Computed values

NaLi2N (space group Fm-3m, No. 225) by r²SCAN → enthalpy of formation -0.04 eV per atom
NiWMoAl (space group F-43m) by GGA-PBEsol → softest optical mode frequency at q = 0 (negative if unstable) 176.9 cm⁻¹, λe-ph 0.434, average distance an electron travels between collisions at 300 K 3.477 nm
Ta5C4 (space group P-3m1) by r2SCAN+rVV10 → density 14.71 g/cm³, cohesive energy of the solid 8.78 eV per atom, total DOS at the Fermi energy 0.432 per eV per atom
MnIrGa (space group I-4m2) by r²SCAN → shear modulus 39 GPa, elastic modulus (E) 107 GPa
β-carborundum, [110] axis strained uniaxially by +2% by PET-OMat-S (machine-learned potential) → average volume per atom 10.6 Å^3/atom; vs experiment: unstrained SiC (F-43m): volume 10.35 Å³/atom (diffraction)
wurtzite AlN (space group P63mc) by GGA-PBEsol → lattice parameter along the a axis 3.114 Å, lattice parameter c 4.984 Å, density 3.253 g/cm³, average nearest-neighbor distance 1.891 Å, min. N–1NN distance 1.891 Å, maximum first-shell bond length around nitrogen 1.904 Å; vs experiment: a = 3.114, c = 4.986 Å (2H), density 3.3 g/cm³ (wurtzite, 298 K)
NbV2 (space group Fd-3m, No. 227) by PBE, from the Fermi surface → average plasma frequency 3.14 eV
TlNb2CTe2 (space group P-3m1, No. 164) by GGA-PBEsol → enthalpy of formation -0.48 eV per atom
Fe6SnAs (space group P-6m2), -3% biaxial strain in the (0001) plane by revPBE → electronic DOS in a window of about ±0.2 eV centered on the Fermi energy 0.651 states/eV per atom, spin polarization ratio near the Fermi energy -5.70 %, maximum local spin moment 2.353 μB
Ca2Ag2Sn2Te5 (space group P-3m1, No. 164) by r2SCAN+rVV10 → density 5.92 g/cm³, energy relative to competing phases 35 meV per atom, cohesive energy of the solid 3.54 eV per atom
Li4CrF6 (space group Cmmm, No. 65) by r2SCAN+U → density 2.95 g/cm³
Rb2MgBr4 (space group I4/mmm, No. 139) by r2SCAN+rVV10 → density 3.66 g/cm³, energy relative to competing phases 8 meV per atom, cohesive energy of the solid 3.23 eV per atom